Calculated properties

Ti₅Mg₃C₂O₄ [P3m1, trigonal] by r²SCAN (remark: the magnetic order is undecided) => net magnetic moment 0.03 μB per atom
60 nm of Ge with 3×10²⁰ cm⁻³ Ga on 1×10¹⁶ cm⁻³ Sb, after 0.5 s at 700 °C by VASP (PBE) => active dopant at the surface 27.2 10¹⁹ cm⁻³
W₂VCAs [Cmcm, orthorhombic] by r²SCAN => largest atomic moment 0.88 μB, magnetisation 0.00 T, size of the spin polarisation at Fermi level 0.0 %, lead of parallel spins over the best other order -14 meV per magnetic atom
MgPb2S2Se [I4/mmm] by r2SCAN+rVV10 => mean electron effective mass 0.27 electron masses
MgPtAs [F-43m] by r²SCAN => volume 18.5 Å³ per atom
BiNaSe₂ [C2/c, monoclinic] by r²SCAN => density 5.92 g/cm³, energy above competing phases 29 meV/atom, cohesive energy 2.93 eV/atom [lab value: BiNaSe2 (NaCl type, disordered cations, Fm-3m): density = 6.4 g/cm³ (powder, pycnometer)]
barite-type rubidium perchlorate by G0W0 with the Bethe-Salpeter equation (from r2SCAN) => computed optical gap by G0W0 and the Bethe-Salpeter equation 7.92 eV, energy of the lowest direct exciton by G0W0 and the Bethe-Salpeter equation 7.94 eV, computed binding energy of the exciton that the optical gap counts 2.07 eV
Ni₂Pt₃ [P-3m1, trigonal] by PBEsol => volume 14.2 Å³ per atom
rocksalt scandium monoarsenide [Fm-3m, cubic] by PET-OMAD-S (machine-learned potential) => volume 19.8 Å³ per atom [lab value: volume = 20.39 Å³/atom (diffraction)]
potassium monouranate [I4/mmm, tetragonal] by r²SCAN => formation energy -2.85 eV per atom [lab value: formation enthalpy = -1920 kJ/mol (298.15 K, solution calorimetry)]
Cu₂BaAs₂ [P-3m1, trigonal] by r²SCAN => net magnetic moment 0.00 μB per atom
TiAgGa2 [I-4m2] by PBEsol => resistivity times mean free path, ρλ (mean over directions) 10.19 10⁻¹⁶ Ω m², resistivity times mean free path, ρλ (in the basal plane) 12.42 10⁻¹⁶ Ω m², resistivity times mean free path, ρλ (along c) 7.499 10⁻¹⁶ Ω m², Poisson's ratio (Hill average) 0.323, longitudinal speed of sound in a polycrystal 4.763 km/s, transverse speed of sound in a polycrystal 2.437 km/s
SnCuAg [I4/mmm, tetragonal] by PBEsol => formation energy 0.01 eV per atom
TiNiSi [F-43m], -0.8% uniaxial strain along [111] by PBE (remark: doubtful) => static dielectric constant 28.0
PtCuO₂ [Pmna, orthorhombic] by r²SCAN => formation energy -0.67 eV per atom
Au [Fm-3m] by PBEsol => resistivity at 300 K 2.4 μΩ cm [lab value: resistivity = 2.2 μΩ cm (fcc, 300 K)]